First-principles data

Formula  Symmetry  Case  Theory  Result  experiment
Ba3NiRu2O9  P-3m1  -  r2SCAN+U  effective mass of holes in the a–b plane 3.4 m_0; c-axis hole effective mass 30 m_0  -
Na2CoF4  Pbam  -  r2SCAN+U  electron mass parallel to the c-axis 13 m_0  -
La4Mn2As5  P-3m1  -  r2SCAN+rVV10  formation energy per atom -1.45 eV/atom  -
Ca2BiNiO6  P21/m  -  r2SCAN+U  PDOS(EF) of calcium 3d orbitals per eV per atom of Ca 0.010; PDOS(EF) of nickel 3d orbitals per eV per atom of Ni 0.21; PDOS(EF) of bismuth 6s orbitals per eV per atom of Bi 0.005; PDOS(EF) of bismuth 6p orbitals per eV per atom of Bi 0.008; PDOS(EF) of oxygen 2p orbitals per eV per atom of O 0.15  -
MoNbS4  Amm2  -  HISS  near-Fermi-level density of states (DOS, window half-width ≈ 0.4 eV) 0.315 states/eV per atom  -
Zn2GeO4  Cmmm  -  PBEsol  average volume per atom 10.4 Å³/atom  Zn2GeO4 (R-3): volume 13.41 Å³/atom (diffraction)
Ba2HoRuO6  Fm-3m  -  r2SCAN  Ba root mean square displacement (1D RMSD) at 0 K 0.037 Å; Ho root mean square displacement (1D RMSD) at 0 K 0.028 Å; Ru root mean square displacement (1D RMSD) at 0 K 0.029 Å; O root mean square displacement (1D RMSD) at 0 K 0.061 Å  -
PtZn2Ga  P63/mmc  -  r2SCAN  ρph(300 K) in the ab plane 9.820 μΩ cm; phonon-limited resistivity along the c axis at 300 K 28.49 μΩ cm; EPC constant λ 0.417; 300 K electron mean free path 11.06 nm  -
KAsO3  R-3  -  evGW0@r2SCAN  computed bandgap 6.19 eV  -
VMn2Ru3  P4/mmm  -  r2SCAN  3d-projected electron count per V site in the occupied bands 3.8; vanadium 3d band centre (filled states only, Fermi level at zero) -2.75 eV; 3d-projected electron count per Mn site in the occupied bands 5.5; manganese 3d band centre (filled states only, Fermi level at zero) -2.76 eV; 4d-projected electron count per Ru site in the occupied bands 7.4; ruthenium 4d band centre (filled states only, Fermi level at zero) -2.83 eV  -
BeCN2  I-4m2  holes  r2SCAN + SOC  thermoelectric power (TEP) at 600 K with doping of 1e+18 per cubic centimetre 697 μV/K; thermoelectric power (TEP) at 600 K with doping of 1e+19 per cubic centimetre 499 μV/K; thermoelectric power (TEP) at 600 K with doping of 1e+20 per cubic centimetre 302 μV/K; thermoelectric power (TEP) at 600 K with doping of 1e+21 per cubic centimetre 124 μV/K  -
Ni3GeSi2  -  (001) film, about 8 Å thick ({101} on the underlying tetragonal axes), with Co for the outermost Ni  PBEsol  near-Fermi-level density of states (DOS, window half-width ≈ 0.2 eV) 0.573 states/eV per atom; degree of spin polarisation around EF -22.58 %; maximum local spin moment 0.663 Bohr magnetons  -